SmCrO3 (Pnma) was studied in PBE0 (remark: 4f levels left out), where its computed minimum vertical gap between the valence and conduction bands equals 5.28 eV.

Within HSE06, the copper tantalum fluoride CuTaF<sub>6</sub> (R-3, no. 148) is found to have a computed minimum vertical gap between the valence and conduction bands of 2.85 eV, a computed SOC-corrected band gap of 2.69 eV and a computed lowest direct bandgap including spin-orbit interaction of 2.71 eV.

the samarium terbium yttrium nitride SmTbY<sub>2</sub>N<sub>4</sub> (P2/m, no. 10) was studied in HSE06 (remark: 4f levels left out), where its computed minimum vertical gap between the valence and conduction bands equals 0.88 eV.

the thallium indium gallium bromide TlInGa<sub>2</sub>Br<sub>8</sub> (I-4m2, no. 119) was studied in HSE06, where its computed minimum vertical gap between the valence and conduction bands equals 3.38 eV, its computed SOC-corrected band gap equals 3.19 eV and its computed lowest direct bandgap including spin-orbit interaction equals 3.22 eV.

Within HSE06, AlAsS<sub>3</sub> (C2/m, no. 12) is found to have a computed minimum vertical gap between the valence and conduction bands of 2.24 eV and a computed SOC-corrected band gap of 2.24 eV.

HgGeSe (Pmn2<sub>1</sub>, no. 31) was studied in HSE06, where its computed minimum vertical gap between the valence and conduction bands equals 1.30 eV, its computed SOC-corrected band gap equals 0.45 eV and its computed lowest direct bandgap including spin-orbit interaction equals 1.21 eV.

Within r2SCAN, Ca<sub>6</sub>GeO<sub>8</sub> (Fm-3m, no. 225) is found to have a computed minimum vertical gap between the valence and conduction bands of 3.29 eV.

the rubidium sodium copper bromide RbNaCuBr<sub>4</sub> (P-1, no. 2) was studied in HSE06, where its computed minimum vertical gap between the valence and conduction bands equals 1.85 eV.

Within r2SCAN+rVV10, the barium palladium telluride BaPdTe (P6<sub>3</sub>/mmc, no. 194) is found to have a computed minimum vertical gap between the valence and conduction bands of 0.40 eV and a computed SOC-corrected band gap of 0.19 eV.

SnMg<sub>2</sub>GeN<sub>4</sub> (Pmn2<sub>1</sub>, no. 31) was studied in HSE06, where its computed minimum vertical gap between the valence and conduction bands equals 2.76 eV and its computed SOC-corrected band gap equals 2.76 eV.

Zn<sub>2</sub>CdAsI<sub>3</sub> (Pm, no. 6) was studied in HSE06, where its computed minimum vertical gap between the valence and conduction bands equals 2.33 eV, its computed SOC-corrected band gap equals 2.21 eV and its computed lowest direct bandgap including spin-orbit interaction equals 2.21 eV.

Within HSE06, K<sub>2</sub>Ca<sub>2</sub>C<sub>3</sub>O<sub>9</sub> (R3, no. 146) is found to have a computed minimum vertical gap between the valence and conduction bands of 6.85 eV.

In experiments on Ba2YInTe5 (Cmc21), the band gap is 1.36 eV (powder, diffuse reflectance). Within B3LYP, Ba2YInTe5 (Cmc21) is found to have a computed minimum vertical gap between the valence and conduction bands of 1.83 eV.

Measurements on LaVO4 (P21/c) find an optical gap of 3.4 eV (roughly, from a Tauc plot that assumes an indirect gap, at room temperature, by diffuse reflectance, on a polycrystal). LaVO4 (I41/a) was studied in HSE06, where its computed minimum vertical gap between the valence and conduction bands equals 4.81 eV and its computed SOC-corrected band gap equals 4.68 eV.

Within HSE06, Mo<sub>8</sub>BS<sub>16</sub>Cl<sub>3</sub> (R32, no. 155) is found to have a computed minimum vertical gap between the valence and conduction bands of 2.15 eV.

the barium zinc oxide BaZnO<sub>2</sub> (Pnma, no. 62) was studied in HSE06, where its computed minimum vertical gap between the valence and conduction bands equals 3.98 eV and its computed SOC-corrected band gap equals 3.93 eV.

Mg3Ta6O11 (P-3m1) was studied in HSE06, where its computed minimum vertical gap between the valence and conduction bands equals 1.72 eV.

K<sub>2</sub>HgPt(CN)<sub>6</sub>·2H<sub>2</sub>O (P2<sub>1</sub>/c, no. 14) was studied in HSE06, where its computed minimum vertical gap between the valence and conduction bands equals 3.78 eV, its computed SOC-corrected band gap equals 3.48 eV and its computed lowest direct bandgap including spin-orbit interaction equals 3.48 eV.

MgCdO2 (Pmmn) was studied in HSE06, where its computed minimum vertical gap between the valence and conduction bands equals 3.17 eV and its computed SOC-corrected band gap equals 2.55 eV.

Experimentally, Gd2Ti2O7 (cubic pyrochlore, Fd-3m) has a band gap of 3.5 eV. the gadolinium titanium oxide Gd<sub>2</sub>Ti<sub>2</sub>O<sub>7</sub> (C2/m, no. 12) was studied in HSE06, where its computed minimum vertical gap between the valence and conduction bands equals 5.76 eV.

SrGeTe<sub>3</sub> (P2<sub>1</sub>/c, no. 14) was studied in HSE06, where its computed minimum vertical gap between the valence and conduction bands equals 0.95 eV, its computed SOC-corrected band gap equals 0.83 eV and its computed lowest direct bandgap including spin-orbit interaction equals 0.83 eV.

As measured, MgGeO3 (Pbca) has an optical gap of 5.68 eV (polycrystal, 295 K, diffuse reflectance). Within HSE06, perovskite MgGeO3 (Pnma) is found to have a computed minimum vertical gap between the valence and conduction bands of 4.99 eV.

Within HSE06, C-type GaP<sub>3</sub>O<sub>9</sub> is found to have a computed minimum vertical gap between the valence and conduction bands of 7.29 eV and a computed SOC-corrected band gap of 7.29 eV.

ScCsP<sub>2</sub>Se<sub>7</sub> (C2, no. 5) was studied in r2SCAN+rVV10, where its computed minimum vertical gap between the valence and conduction bands equals 1.57 eV.

Within HSE06, the potassium thallium tin bromide KTlSn<sub>2</sub>Br<sub>6</sub> (R3, no. 146) is found to have a computed minimum vertical gap between the valence and conduction bands of 3.25 eV, a computed SOC-corrected band gap of 2.99 eV and a computed lowest direct bandgap including spin-orbit interaction of 2.99 eV.

NaYPO<sub>4</sub>F (C2/m, no. 12) was studied in HSE06, where its computed minimum vertical gap between the valence and conduction bands equals 7.59 eV and its computed SOC-corrected band gap equals 7.52 eV.

Experimentally, AlCuTe2 (I-42d) has a band gap of 2.06 eV (chalcopyrite, 300 K). Within r2SCAN, chalcopyrite AlCuTe<sub>2</sub> is found to have a computed minimum vertical gap between the valence and conduction bands of 1.65 eV.

GaSiSe (R-3m, no. 166) was studied in HSE06, where its computed minimum vertical gap between the valence and conduction bands equals 1.66 eV and its computed SOC-corrected band gap equals 1.64 eV.

the praseodymium lutetium selenide PrLuSe<sub>3</sub> (Cmcm, no. 63) (structure from r2SCAN with the rVV10 vdW correction) was studied in r2SCANh (remark: 4f levels left out), where its computed minimum vertical gap between the valence and conduction bands equals 1.69 eV.

Within HSE06, ordered Ba<sub>0.5</sub>Ca<sub>0.5</sub>Te (R3m, no. 160) is found to have a computed minimum vertical gap between the valence and conduction bands of 2.80 eV, a computed SOC-corrected band gap of 2.08 eV and a computed lowest direct bandgap including spin-orbit interaction of 2.61 eV.

Experiment gives Mo2Ag2O7 (P-1) a smallest direct gap of 2.71 eV (diffuse reflectance). Within HSE06+D3, triclinic Mo<sub>2</sub>Ag<sub>2</sub>O<sub>7</sub> is found to have a computed minimum vertical gap between the valence and conduction bands of 3.32 eV.

Within r2SCAN+rVV10, C12H15N3O4 (P1) is found to have a computed minimum vertical gap between the valence and conduction bands of 3.05 eV.